Simulation summary

Calculations on a fluorine dopant on an oxygen site in triclinic ordered Hf0.75Zr0.25O2 [P-1, #2] (atomic position 2i: 0.43, 0.35, 0.83) with r2SCAN with HSE06 band edges (remark: further charges may be stable) yield an emission width at 300 K (hole capture at charge 0) of 0.59 eV.
Calculations on hexagonal W2MoS6 [P-6m2, #187] with r2SCAN+rVV10 yield an energy above hull of 8 meV/atom, a cohesive energy of 5.52 eV/atom, a density of 6.49 g/cm³ and a formation energy with spin-orbit coupling of -0.916 eV/atom.
Calculations on tetragonal K3PdH3 [P42/mnm, #136] with DFT (r2SCAN) yield an energy above hull of 12 meV/atom, a cohesive energy of 2.25 eV/atom and a density of 2.54 g/cm³.
Calculations on monoclinic C7H7NO2S4 [P21/c, #14] with HSE06+D3 yield a lattice constant a of 6.186 Å, a lattice constant b of 4.131 Å, a lattice constant c of 40.10 Å, a density of 1.720 g/cm³, a mean distance to the nearest neighbour of 1.256 Å and a β of the conventional cell of 90.53 °. Experimentally, it has a = 6.239, b = 3.993, c = 40.372 Å (100 K, synchrotron powder X-ray diffraction, on the paper's own axes).
Calculations on trigonal Ba3Ti3O6(BO3)2 [P31m, #157] with hybrid DFT (HSE06) yield a computed band gap of 4.15 eV.
With r2SCAN+rVV10, we obtain for Hf3Si2(100) (P4/mbm) grown on ZnSiO3(110) (C2/c) a shortest distance across of 1.99 Å and an interface dipole of -1.57 eV.
With r2SCAN+rVV10, we obtain for triclinic PdNF [P-1, #2] a sunlight absorbed by an opaque piece of 76 %, a daylight through a 10 nm film of 77 %, a width of hyperbolic range of 0.81 eV and a mean interband ε2 from 800 to 2500 nm of 3.9.
Calculations on free carriers (electrons) in triclinic ordered Sb2Se2.25S0.75 [P-1, #2] with hybrid DFT (HSE06) yield a highest power factor over relaxation time (300 K) of 10 ×10¹⁰ W/(m K² s), a highest power factor over relaxation time (600 K) of 23 ×10¹⁰ W/(m K² s) and a highest power factor over relaxation time (900 K) of 32 ×10¹⁰ W/(m K² s).
Calculations on Sc2InAuSe4 [P2/m] with DFT (r2SCAN) yield a mean distance from the Au site to its 6 nearest neighbours of 3.054 Å.
With DFT (r2SCAN), we obtain for a zinc dopant on an aluminum site in Al50N50 glass (at.%) (site average) (remark: the same calculation in HSE06 failed its lab check in oxides; a learned potential made the glass) a transition level above valence band (0/-1) of 0.27 eV.
Calculations on hexagonal ordered Hf0.5Ti0.5P [P63mc, #186] with DFT (r2SCAN) yield a unscreened plasma energy of free electrons of 2.93 eV, a least unscreened plasma energy over polarisations of 2.19 eV, a lowest plasmon of 19.70 eV, a plasmonic quality −ε1/ε2 at 633 nm of 0.13, a sunlight absorbed by an opaque piece of 46 % and a daylight through a 10 nm film of 29 %.
With r2SCAN shifted to the HSE06 gap, we obtain for rock-salt caesium fluoride [Fm-3m, #225] an onset of direct absorption at 10 per μm of 8.60 eV, a direct absorption at 589 nm of 0.00 per μm and an efficiency of an ideal solar cell 0.5 μm thick by direct absorption of 0.0 %.
Calculations on NaCl-type terbium monotelluride with DFT (PBEsol) yield a computed band gap of 0.00 eV.
With r2SCAN+SOC, we obtain for YMn2Ge2 [I4/mmm] a density of states within about 0.2 eV of the Fermi level of 0.523 states/eV per atom, a largest spin moment on one atom of 3.742 μB and a largest orbital moment on one atom, in size of 0.008 μB. Measurements on YMn2Ge2 (I4/mmm) find an ordered moment of 2.95 μB (for Mn).
Calculations on rhombohedral magnesium hafnate [R3c, #161] with MACE-MPA-0 (machine-learned potential) yield a formation energy of -3.34 eV/atom.
Calculations on tetragonal CaPd2PAs [I4mm, #107] with DFT (r2SCAN) yield a density of states within about 0.2 eV of the Fermi level of 0.365 states/eV per atom, a Drude plasma energy (mean over directions) of 4.994 eV, a Drude plasma energy (in the basal plane) of 4.426 eV, a Drude plasma energy (along c) of 5.970 eV, a resistivity times mean free path, ρλ (mean over directions) of 13.49 10⁻¹⁶ Ω m² and a resistivity times mean free path, ρλ (in the basal plane) of 16.41 10⁻¹⁶ Ω m².